First-principles data

crystal	symmetry	method	result	measured
Au6Cs4S5	P31m, no. 157	r2SCAN and r2SCAN+rVV10	high-frequency dielectric constant ε∞ 4.40; ionic part of the relative permittivity 2.36; index of refraction (n) 2.10; optical birefringence 0.236; reflectivity below the band gap 0.125; αe 59.9 Å³ per formula unit	-
AgCaF6La	P3, no. 143	DFT-r2SCAN	high-frequency dielectric constant ε∞ 2.69; index of refraction (n) 1.64; optical birefringence 0.008; reflectivity below the band gap 0.059; αe 10.7 Å³ per formula unit; wavenumber of the highest-lying longitudinal polar phonon 426 cm-1	-
O8Sn3Ti	Immm, no. 71	DFT-r2SCAN	high-frequency dielectric constant ε∞ 4.66; ionic part of the relative permittivity 15.3; index of refraction (n) 2.16; optical birefringence 0.169; reflectivity below the band gap 0.135; αe 18.4 Å³ per formula unit	-
BaCa3F8	Pm-3m, no. 221	DFT-r2SCAN	high-frequency dielectric constant ε∞ 2.23; ionic part of the relative permittivity 6.06; index of refraction (n) 1.49; optical birefringence 0.000; reflectivity below the band gap 0.039; αe 12.5 Å³ per formula unit	-
Tl6SeI4	P4/mnc	r2SCAN and r2SCAN+rVV10	high-frequency dielectric constant ε∞ 7.04; ionic part of the relative permittivity 11.3; index of refraction (n) 2.65; optical birefringence 0.118; reflectivity below the band gap 0.205; αe 64.4 Å³ per formula unit	-
CaMg2O12S3	P6_3/m, no. 176	DFT-HSE06	high-frequency dielectric constant ε∞ 2.39; index of refraction (n) 1.55; optical birefringence 0.007; reflectivity below the band gap 0.046; αe 16.7 Å³ per formula unit	-
Al2F16Sr5	Ccce, no. 68	DFT-HSE06	high-frequency dielectric constant ε∞ 2.04; index of refraction (n) 1.43; optical birefringence 0.009; reflectivity below the band gap 0.031; αe 20.2 Å³ per formula unit	-
B2C2Sr	I4/mcm, no. 140	DFT-r2SCAN	high-frequency dielectric constant ε∞ 11.7; ionic part of the relative permittivity 6.10; index of refraction (n) 3.42; optical birefringence 1.103; reflectivity below the band gap 0.300; αe 11.0 Å³ per formula unit	-
BeF4LiNa	I-4, no. 82	DFT-r2SCAN	high-frequency dielectric constant ε∞ 1.80; minimum optical vibrational frequency 145 cm-1; highest zone-centre vibrational frequency including the LO shift 910 cm-1; 1/ε∞ − 1/ε_0 0.373	-
BaGeO9Si3	P-6c2, no. 188	DFT-r2SCAN	high-frequency dielectric constant ε∞ 2.79; ionic part of the relative permittivity 5.12; index of refraction (n) 1.67; optical birefringence 0.021; reflectivity below the band gap 0.063; αe 16.1 Å³ per formula unit	-
O2Te	P-1, no. 2	DFT-r2SCAN	high-frequency dielectric constant ε∞ 4.61; ionic part of the relative permittivity 14.4; index of refraction (n) 2.15; optical birefringence 0.412; reflectivity below the band gap 0.133; αe 6.17 Å³ per formula unit	O2Te (alpha, tetragonal paratellurite, P41212): electronic permittivity = 5.38 (single crystal, along c, 300 K, FT-IR reflectance); O2Te (tellurite, Pbca): size of the birefringence = 0.35 (single crystal, at 671 nm); O2Te (tetragonal, P41212): refractive index = 2.3 (single crystal, at 630 nm)
MgNa2Sn	P6_3/mmc, no. 194	DFT-r2SCAN	high-frequency dielectric constant ε∞ 14.9; ionic part of the relative permittivity 5.36; index of refraction (n) 3.85; optical birefringence 0.844; reflectivity below the band gap 0.346; αe 21.6 Å³ per formula unit	-
BiInMg2O6	R3, no. 146	DFT-r2SCAN	high-frequency dielectric constant ε∞ 4.54; ionic part of the relative permittivity 7.24; index of refraction (n) 2.13; optical birefringence 0.017; reflectivity below the band gap 0.130; αe 15.2 Å³ per formula unit	-
Al2BaN4O4Si3	Cmc2_1, no. 36	DFT-HSE06	high-frequency dielectric constant ε∞ 3.14; index of refraction (n) 1.77; optical birefringence 0.068; reflectivity below the band gap 0.078; αe 18.3 Å³ per formula unit	-
PbTe	P63/mmc	DFT-HSE06	high-frequency dielectric constant ε∞ 17.3; index of refraction (n) 4.16; optical birefringence 0.530; reflectivity below the band gap 0.375; αe 14.0 Å³ per formula unit	PbTe (Fm-3m): refractive index = 5.5 (infrared); PbTe (rock-salt, Fm-3m): electronic permittivity = 32.6
CaAl2P2	P63/mmc	DFT-r2SCAN	high-frequency dielectric constant ε∞ 9.13; ionic part of the relative permittivity 4.74; index of refraction (n) 3.02; optical birefringence 0.094; reflectivity below the band gap 0.253; αe 18.6 Å³ per formula unit	-